Simulation summary

- AuBi intermetallic [Cmcm, orthorhombic]: DFT-r2SCAN E$_{hull}$ 12 meV per atom, cohesive energy 2.85 eV per atom, total DOS at the Fermi energy 0.42 per eV per atom, band value of the electronic specific heat coefficient 1.98 mJ/(mol K²), mass density 13.86 g/cm^3, ΔH$_f$ (incl. SOC) 0.064 eV per atom
- Sc$_6$GeTe$_2$ [Pnma, orthorhombic]: DFT-r2SCAN E$_{hull}$ 0.0 meV per atom, cohesive energy 4.52 eV per atom, total DOS at the Fermi energy 0.64 per eV per atom, band value of the electronic specific heat coefficient 13.50 mJ/(mol K²), mass density 4.80 g/cm^3, ΔH$_f$ (incl. SOC) -0.898 eV per atom
- HfZr$_2$Pt intermetallic [P4/mmm, tetragonal]: DFT-r2SCAN E$_{hull}$ 82 meV per atom, cohesive energy 6.41 eV per atom, total DOS at the Fermi energy 0.88 per eV per atom, band value of the electronic specific heat coefficient 8.36 mJ/(mol K²), mass density 11.31 g/cm^3, ΔH$_f$ (incl. SOC) -0.545 eV per atom
- Ti$_2$FeRh intermetallic [Fm-3m, cubic]: DFT-r2SCAN E$_{hull}$ 34 meV per atom, cohesive energy 5.39 eV per atom, total DOS at the Fermi energy 0.59 per eV per atom, band value of the electronic specific heat coefficient 5.52 mJ/(mol K²), mass density 7.47 g/cm^3
- YNiAg [Cmcm]: DFT-r2SCAN E$_{hull}$ 1 meV per atom, cohesive energy 4.22 eV per atom, total DOS at the Fermi energy 0.67 per eV per atom, band value of the electronic specific heat coefficient 4.74 mJ/(mol K²), mass density 7.44 g/cm^3
- HfZrRh intermetallic [I4mm, tetragonal]: DFT-r2SCAN E$_{hull}$ 14 meV per atom, cohesive energy 6.45 eV per atom, total DOS at the Fermi energy 0.69 per eV per atom, band value of the electronic specific heat coefficient 4.86 mJ/(mol K²), mass density 10.9 g/cm^3, ΔH$_f$ (incl. SOC) -0.623 eV per atom
- Ca2Au15Sb2 [R-3m]: DFT-r2SCAN E$_{hull}$ 40 meV per atom, cohesive energy 3.45 eV per atom, total DOS at the Fermi energy 0.29 per eV per atom, band value of the electronic specific heat coefficient 12.9 mJ/(mol K²), mass density 14.09 g/cm^3, ΔH$_f$ (incl. SOC) -0.259 eV per atom
- MnNi$_3$Pt$_{12}$ intermetallic [P4/mmm, tetragonal]: DFT-r2SCAN E$_{hull}$ 18 meV per atom, cohesive energy 5.52 eV per atom, total DOS at the Fermi energy 1.21 per eV per atom, band value of the electronic specific heat coefficient 45.6 mJ/(mol K²), mass density 18.46 g/cm^3, ΔH$_f$ (incl. SOC) -0.177 eV per atom
- Sc$_8$P$_3$Te$_3$S [R-3m, rhombohedral]: DFT-r2SCAN E$_{hull}$ 81 meV per atom, cohesive energy 4.97 eV per atom, total DOS at the Fermi energy 0.47 per eV per atom, band value of the electronic specific heat coefficient 16.7 mJ/(mol K²), mass density 4.28 g/cm^3, ΔH$_f$ (incl. SOC) -1.491 eV per atom
- Hf3GeC [Cmcm]: DFT-r2SCAN E$_{hull}$ 6 meV per atom, cohesive energy 6.98 eV per atom, total DOS at the Fermi energy 0.45 per eV per atom, band value of the electronic specific heat coefficient 5.25 mJ/(mol K²), mass density 12.34 g/cm^3, ΔH$_f$ (incl. SOC) -0.870 eV per atom
- Sc$_3$HfNi$_2$ intermetallic [Pmc2$_1$, orthorhombic]: DFT-r2SCAN E$_{hull}$ 27 meV per atom, cohesive energy 4.95 eV per atom, total DOS at the Fermi energy 0.90 per eV per atom, band value of the electronic specific heat coefficient 12.66 mJ/(mol K²), mass density 6.48 g/cm^3, ΔH$_f$ (incl. SOC) -0.328 eV per atom
- Ti$_3$Mo$_2$Pt intermetallic [Cmmm, orthorhombic]: DFT-r2SCAN E$_{hull}$ 41 meV per atom, cohesive energy 5.64 eV per atom, total DOS at the Fermi energy 0.74 per eV per atom, band value of the electronic specific heat coefficient 10.44 mJ/(mol K²), mass density 9.47 g/cm^3, ΔH$_f$ (incl. SOC) -0.472 eV per atom
- Ca$_2$PdGa intermetallic [R3m, rhombohedral]: r²SCAN+rVV10 E$_{hull}$ 103 meV per atom, cohesive energy 3.53 eV per atom, total DOS at the Fermi energy 0.69 per eV per atom, band value of the electronic specific heat coefficient 6.44 mJ/(mol K²), mass density 3.71 g/cm^3
- Ti$_2$CrRh$_9$ intermetallic [P4/mmm, tetragonal]: DFT-r2SCAN E$_{hull}$ 9 meV per atom, cohesive energy 5.64 eV per atom, total DOS at the Fermi energy 0.78 per eV per atom, band value of the electronic specific heat coefficient 22.1 mJ/(mol K²), mass density 10.77 g/cm^3
- TiRuIrPt [Pmmm]: DFT-r2SCAN E$_{hull}$ 29 meV per atom, cohesive energy 6.64 eV per atom, total DOS at the Fermi energy 0.78 per eV per atom, band value of the electronic specific heat coefficient 7.36 mJ/(mol K²), mass density 15.5 g/cm^3, ΔH$_f$ (incl. SOC) -0.690 eV per atom
- rhodium indium germanide RhInGe [P-62m, hexagonal]: DFT-r2SCAN E$_{hull}$ 129 meV per atom, cohesive energy 4.21 eV per atom, total DOS at the Fermi energy 0.39 per eV per atom, band value of the electronic specific heat coefficient 2.76 mJ/(mol K²), mass density 9.32 g/cm^3
- ZrIr2Zn [P4/mmm]: DFT-r2SCAN E$_{hull}$ 37 meV per atom, cohesive energy 6.05 eV per atom, total DOS at the Fermi energy 0.40 per eV per atom, band value of the electronic specific heat coefficient 3.76 mJ/(mol K²), mass density 14.31 g/cm^3, ΔH$_f$ (incl. SOC) -0.681 eV per atom
- ordered Hf$_{0.5}$Zr$_{0.5}$Fe [P4/mmm, tetragonal]: DFT-r2SCAN E$_{hull}$ 117 meV per atom, cohesive energy 5.42 eV per atom, total DOS at the Fermi energy 0.37 per eV per atom, band value of the electronic specific heat coefficient 1.74 mJ/(mol K²), mass density 10.04 g/cm^3, ΔH$_f$ (incl. SOC) -0.082 eV per atom
- cerium manganese carbide Ce$_2$Mn$_2$C$_3$ [C2/m, monoclinic]: DFT-r2SCAN E$_{hull}$ 19 meV per atom, cohesive energy 5.59 eV per atom, total DOS at the Fermi energy 0.50 per eV per atom, band value of the electronic specific heat coefficient 8.19 mJ/(mol K²), mass density 7.31 g/cm^3
- Hf$_2$Nb$_2$Zn intermetallic [I4/mmm, tetragonal]: DFT-r2SCAN E$_{hull}$ 10 meV per atom, cohesive energy 5.52 eV per atom, total DOS at the Fermi energy 1.04 per eV per atom, band value of the electronic specific heat coefficient 12.30 mJ/(mol K²), mass density 10.75 g/cm^3, ΔH$_f$ (incl. SOC) -0.113 eV per atom
- K$_3$As$_2$Te$_4$ [C2/c, monoclinic]: r²SCAN+rVV10 E$_{hull}$ 73 meV per atom, cohesive energy 2.73 eV per atom, total DOS at the Fermi energy 0.36 per eV per atom, band value of the electronic specific heat coefficient 7.56 mJ/(mol K²), mass density 3.68 g/cm^3, ΔH$_f$ (incl. SOC) -0.633 eV per atom
- Fe$_2$Co$_3$Zn intermetallic [Cmmm, orthorhombic]: DFT-r2SCAN E$_{hull}$ 54 meV per atom, cohesive energy 4.28 eV per atom, total DOS at the Fermi energy 0.42 per eV per atom, band value of the electronic specific heat coefficient 5.94 mJ/(mol K²), mass density 8.49 g/cm^3
- MnCuAl$_2$ intermetallic [P4/mmm, tetragonal]: DFT-r2SCAN E$_{hull}$ 0.0 meV per atom, cohesive energy 3.86 eV per atom, total DOS at the Fermi energy 0.34 per eV per atom, band value of the electronic specific heat coefficient 3.24 mJ/(mol K²), mass density 5.39 g/cm^3
- Rh$_5$Zn$_4$Ga intermetallic [P4/mmm, tetragonal]: DFT-r2SCAN E$_{hull}$ 11 meV per atom, cohesive energy 4.12 eV per atom, total DOS at the Fermi energy 0.38 per eV per atom, band value of the electronic specific heat coefficient 9.0 mJ/(mol K²), mass density 10.54 g/cm^3
- yttrium manganese iron silicide Y$_2$MnFeSi$_2$ [P-4m2, tetragonal]: DFT-r2SCAN E$_{hull}$ 58 meV per atom, cohesive energy 4.84 eV per atom, total DOS at the Fermi energy 0.59 per eV per atom, band value of the electronic specific heat coefficient 8.40 mJ/(mol K²), mass density 5.10 g/cm^3
- yttrium gallium sulfide Y$_4$Ga$_2$S [C2/m, monoclinic]: DFT-r2SCAN E$_{hull}$ 35 meV per atom, cohesive energy 4.68 eV per atom, total DOS at the Fermi energy 0.46 per eV per atom, band value of the electronic specific heat coefficient 7.63 mJ/(mol K²), mass density 5.07 g/cm^3
- silver rhodium oxide AgRhO$_3$ [Pmma, orthorhombic]: DFT-r2SCAN E$_{hull}$ 64 meV per atom, cohesive energy 3.94 eV per atom, total DOS at the Fermi energy 0.57 per eV per atom, band value of the electronic specific heat coefficient 6.70 mJ/(mol K²), mass density 7.39 g/cm^3
- TaPt$_2$ intermetallic [Cmcm, orthorhombic]: DFT-r2SCAN E$_{hull}$ 0.0 meV per atom, cohesive energy 7.26 eV per atom, total DOS at the Fermi energy 0.35 per eV per atom, band value of the electronic specific heat coefficient 2.49 mJ/(mol K²), mass density 19.62 g/cm^3, ΔH$_f$ (incl. SOC) -0.798 eV per atom
- Mg$_{14}$MnZn intermetallic [P-6m2, hexagonal]: DFT-r2SCAN E$_{hull}$ 42 meV per atom, cohesive energy 1.77 eV per atom, total DOS at the Fermi energy 0.40 per eV per atom, band value of the electronic specific heat coefficient 15.0 mJ/(mol K²), mass density 2.24 g/cm^3
- Hf3In4 [P4/mbm]: DFT-r2SCAN E$_{hull}$ 132 meV per atom, cohesive energy 4.22 eV per atom, total DOS at the Fermi energy 0.70 per eV per atom, band value of the electronic specific heat coefficient 11.62 mJ/(mol K²), mass density 10.16 g/cm^3, ΔH$_f$ (incl. SOC) -0.127 eV per atom
- hafnium nickel silicide Hf$_2$Ni$_3$Si [P6$_3$/mmc, hexagonal]: DFT-r2SCAN E$_{hull}$ 50 meV per atom, cohesive energy 5.88 eV per atom, total DOS at the Fermi energy 0.72 per eV per atom, band value of the electronic specific heat coefficient 10.20 mJ/(mol K²), mass density 11.36 g/cm^3, ΔH$_f$ (incl. SOC) -0.659 eV per atom
- ytterbium palladium germanide YbPdGe [Imm2, orthorhombic]: DFT-r2SCAN E$_{hull}$ 8 meV per atom, cohesive energy 4.26 eV per atom, total DOS at the Fermi energy 1.23 per eV per atom, band value of the electronic specific heat coefficient 8.67 mJ/(mol K²), mass density 10.12 g/cm^3, ΔH$_f$ (incl. SOC) -0.943 eV per atom [experiment: Sommerfeld coefficient 150 mJ/(mol K²) (in the ferromagnetic state)]